Computed values

compound & space group & system & measured & theory & remark & result \\
\hline
AgPt & #164 & on the lattice of AgAl & - & DFT (PBE) & - & DOS within ~0.2 eV of EF 0.836 states/eV per atom \\
crystal of CuGaS2 with cadmium doping of 10^18.5 per cm³, thermally annealed at 375 °C following 950 °C growth at anion share 1 and copper share 1 under hydrogen at 10^−1.5 bar & - & - & - & VASP (PBEsol with hybrid band edges) & hydrogen from H2 or its compound with the anion, whichever gives it the lower chemical potential & log₁₀ of the valence-band hole concentration in cm⁻³ 18.31; log10(compensating charge concentration [cm^-3]) 19.55; supersaturation Δμ -0.634 eV \\
MnO & P-6m2 & - & MnO (Fm-3m): ordered moment 4.79 μB (for Mn) & r²SCAN+U & - & maximum local magnetic moment 4.25 Bohr magnetons; magnetisation μ0M 0.00 T \\
NiO(OH) & Fdd2 & - & NiO(OH) (β): density 4.62 g/cm³ (powder, X-ray diffraction) & r2SCAN meta-GGA & - & crystallographic density Dx 5.26 g cm⁻³; cohesion energy 4.23 eV atom⁻¹; DOS at EF 0.172 per eV per atom \\
KNa2As & #225 & - & - & r2SCAN meta-GGA & - & volume 24.6 Å³/atom \\
Zr2Ag & I4/mmm & +0.75% biaxial strain in the (001) plane & unstrained Zr2Ag (I4/mmm): volume 21.08 Å³/atom (diffraction) & DFT (PBEsol) & - & volume 20.6 Å³/atom \\
NaCuHfS3 & Cmcm & - & NaCuHfS3 (Pnma): band gap 1.5 eV (powder, diffuse reflectance) & HSE06 hybrid DFT & - & calculated minimum direct band gap 1.59 eV \\
Nb3Co3Ge2Si & #189 & -3% biaxial strain in the (10-10) plane & - & PET-OMat-S (machine-learned potential) & - & total energy per atom referenced to zero strain 25.67 meV per atom; average in-plane stress (σxx + σyy)/2 (tensile > 0) -10.22 GPa \\
Al5Sb3As2 & #44 & - & - & PET-MAD-S 1.6 (machine-learned potential) & - & volume 26.8 Å³/atom \\
CdHgZnTe3 & #44 & - & - & HSE06@PBE & - & calculated band-gap energy 0.96 eV \\
BaFeO3 & P63mc & - & BaFeO3 (perovskite type): density 6.303 g/cm³ (X-ray cell volume) & r²SCAN+U & - & crystallographic density Dx 6.11 g cm⁻³ \\
NbSe4 & #49 & - & - & r2SCAN meta-GGA & - & total magnetic moment per atom 0.00 μB per atom \\
MgHF3·H2O & P1 & - & - & r2SCAN meta-GGA & - & calculated minimum direct band gap 7.08 eV \\
rutile GeO2 & #136 & +0.75% biaxial strain in the (001) plane & unstrained GeO2 (rutile, P42/mnm): band gap 4.68 eV (10 K, optical absorption) & HSE06@PBE & - & calculated direct band gap 3.329 eV \\
Na2OsTaO6 & #11 & - & - & r2SCAN meta-GGA & - & crystallographic density Dx 7.51 g cm⁻³; decomposition energy (negative if stable) 6 meV per atom; cohesion energy 5.69 eV atom⁻¹; DOS at EF 0.06 per eV per atom \\
TbInTa2O8 & #3 & - & - & r2SCAN meta-GGA & - & εs 19.1 \\
PbZnSe2 & #115 & on the lattice of CdZnSe2 & - & PET-MAD-S 1.6 (machine-learned potential) & - & lowest zone-centre optic mode frequency (negative when imaginary) -39.83 cm^-1 \\
Ca2TiTaO6 & #14 & - & - & r2SCAN meta-GGA & - & total magnetic moment per atom 0.00 μB per atom \\
NbI2Cl3 & #4 & - & - & r²SCAN+rVV10, at 0 K, by one route & - & Ps 29.8 μC cm⁻² \\
half-Heusler LiZnAs & - & - & density 4.58 g/cm³ (zincblende), a = 5.94 Å (powder) & DFT (PBEsol) & - & crystallographic density Dx 4.805 g cm⁻³; mean nearest-neighbour (NN) spacing 2.547 Å; unit-cell edge length a 5.882 Å; average of the 8 shortest interatomic distances from the As site 2.547 Å \\
LuPO4 & #88 & - & LuPO4 (I41/amd): density 6.53 g/cm³ & r2SCAN meta-GGA & - & crystallographic density Dx 7.18 g cm⁻³; decomposition energy (negative if stable) 78 meV per atom; cohesion energy 6.36 eV atom⁻¹ \\
Li & #229 & started as I-43d & Li (phase not stated): electron–phonon coupling constant 0.45 (point-contact (transport-like) lambda, free-electron model, point-contact spectroscopy) & r2SCAN meta-GGA & - & electron-phonon interaction constant lambda 0.431; mean free path of electrons at 300 K 12.92 nm \\
BaAg2As2 & #139 & - & - & r2SCAN meta-GGA & - & a* minus b* in the CIE L*a*b* colour space -5 \\
Sr2CrO3 & #71 & - & - & r²SCAN+U & - & maximum local magnetic moment 2.78 Bohr magnetons; magnetisation μ0M 0.00 T; energetic preference for ferromagnetism over the lowest-lying alternative ordering -213 meV per magnetic atom \\